Computed values

We ran r2SCAN meta-GGA on Ta3GeC (Cmcm) and found that its E above hull is 0.0 meV per atom, its cohesive energy of the solid is 7.64 eV/atom, its density of states at the Fermi level is 0.36 per eV per atom, its γ_bare is 4.30 mJ/(mol K²), its ρ_calc is 14.35 g/cm^3 and its energy of formation including the spin-orbit interaction is -0.576 eV/atom.

We ran r2SCAN meta-GGA on Y3Ru3Ga (Cmcm) and found that its E above hull is 15 meV per atom, its cohesive energy of the solid is 5.32 eV/atom, its density of states at the Fermi level is 0.61 per eV per atom, its γ_bare is 10.08 mJ/(mol K²) and its ρ_calc is 7.35 g/cm^3.

We ran PBEsol+DMFT on intermetallic YZrCo2 (P4/mmm) and found that its electronic heat capacity coefficient is 14.948 mJ/(mol K²).

When the silver telluride Ag4Te3 (Fd-3m) is calculated with r2SCAN+rVV10, the E above hull is 133 meV per atom, the cohesive energy of the solid is 2.82 eV/atom, the density of states at the Fermi level is 0.19 per eV per atom, the γ_bare is 3.08 mJ/(mol K²), the ρ_calc is 6.88 g/cm^3 and the energy of formation including the spin-orbit interaction is 0.069 eV/atom.

When the zirconium titanium oxide ZrTi5O6 (P-62m) is calculated with PBEsol+DMFT, the electronic heat capacity coefficient is 2.77 mJ/(mol K²).

We ran r2SCAN meta-GGA on intermetallic Y6Au5 (Immm) and found that its E above hull is 80 meV per atom, its cohesive energy of the solid is 4.61 eV/atom, its density of states at the Fermi level is 0.66 per eV per atom, its γ_bare is 17.3 mJ/(mol K²), its ρ_calc is 9.27 g/cm^3 and its energy of formation including the spin-orbit interaction is -0.843 eV/atom.

We ran r2SCAN meta-GGA on intermetallic Ti2VMo6 (C2/m) and found that its E above hull is 28 meV per atom, its cohesive energy of the solid is 5.43 eV/atom, its density of states at the Fermi level is 0.76 per eV per atom, its γ_bare is 16.20 mJ/(mol K²) and its ρ_calc is 8.67 g/cm^3.

We ran r2SCAN, quasi-harmonic to first order, at constant pressure, with the electrons' part, if any on pyrochlore La2Hf2O7 (Fd-3m) and found that its r2SCAN-calculated heat capacity Cp at 300 K is 227 J/(mol K). When it is measured, the heat capacity is 229.4 J/(mol K) (298.15 K, adiabatic calorimetry).